{"formula": "tetragonal Tl6SI4", "sg": "No. 128", "experimental value": "band gap = 2.04 eV (direct)", "xc": "HSE06", "theoretical band gap [eV]": 2.01}
{"formula": "orthorhombic CaTm2S4", "sg": "No. 62", "xc": "r²SCAN shifted to the HSE06 gap", "remark": "4f levels left out", "theoretical absorption edge offset above Eg [eV]": 0.83, "direct absorption edge (α = 10 μm⁻¹) [eV]": 3.96, "direct optical absorption coefficient α at λ = 589 nm [per μm]": 0.00, "ideal solar cell efficiency η (thickness L = 0.5 μm, direct absorption) [%]": 2.9}
{"formula": "β-hafnium oxyphosphate", "case": "absolute temperature 600 K", "xc": "r2SCAN", "single-grain lattice thermal conductivity κl (a axis, 100 nm grain) [W m-1 K-1]": 3.0, "b-axis κph within one 100 nm crystallite [W m-1 K-1]": 2.2, "κL ∥ c (within one 100 nm grain) [W m-1 K-1]": 2.3}
{"formula": "Mn5AgAs2", "sg": "Amm2", "xc": "r²SCAN+rVV10", "ρ [g cm⁻³]": 6.89, "energy relative to competing phases [meV atom⁻¹]": 78, "cohesive energy [eV per atom]": 3.54, "total DOS at the Fermi energy [per eV per atom]": 0.35}
{"formula": "Fm-3m Co(110) deposited on F-43m SiC(110)", "xc": "r²SCAN+rVV10", "remark": "this method failed a lab check: work of separation", "work of interfacial separation [J m⁻²]": 3.47}
{"formula": "GdSiO", "sg": "R-3m", "xc": "r2SCAN", "E_hull [meV atom⁻¹]": 0.0, "cohesive energy [eV per atom]": 6.14, "ρ [g cm⁻³]": 6.25}
{"formula": "delafossite silver indium oxide", "case": "with r2SCAN cell and atomic positions", "experimental value": "smallest direct gap = 3.0 eV (3-layer polytype, powder, diffuse reflectance)", "xc": "LC-ωPBE", "theoretical smallest direct gap [eV]": 7.97}
{"formula": "hexagonal SrLaPd4In2", "sg": "No. 187", "xc": "r2SCAN", "unscreened intraband plasma energy [eV]": 4.93, "minimum unscreened ħω_p over polarizations [eV]": 3.37, "lowest plasmon frequency [eV]": 9.98, "Q_LSP (−ε′/ε″) at 633 nm": 0.36, "solar absorptance at zero transmittance [%]": 38, "daylight transmittance of a 10 nm film [%]": 44}
{"formula": "ZnCN2", "sg": "I-42d", "xc": "r2SCAN", "vibrational free energy at 50 K [meV atom⁻¹]": 105, "vibrational free energy at 100 K [meV atom⁻¹]": 103, "vibrational free energy at 200 K [meV atom⁻¹]": 94, "vibrational free energy at 298 K [meV atom⁻¹]": 78, "vibrational free energy at 600 K [meV atom⁻¹]": -2, "vibrational free energy at 1000 K [meV atom⁻¹]": -158}
{"formula": "KSe3", "sg": "C2", "xc": "r²SCAN+rVV10", "electron effective mass m* [mₑ]": 0.67}
{"formula": "hexagonal Cu5Si (pentacopper silicide)", "sg": "No. 189", "xc": "r2SCAN", "superconducting critical temperature Tc at μ* = 0.10 [K]": 0.17, "superconducting critical temperature Tc at μ* = 0.16 [K]": 0.00}
{"formula": "tetragonal LaMg2In2", "sg": "No. 139", "xc": "r2SCAN", "plasma energy [eV]": 3.49, "root-mean-square Fermi velocity [×10⁵ m/s]": 6.31, "ρλ [×10⁻¹⁶ Ω m²]": 28.2, "minimum plasma energy ħω_p [eV]": 2.67, "ħω_p (max) [eV]": 3.83, "resistivity × MFP along the best axis [×10⁻¹⁶ Ω m²]": 24.9}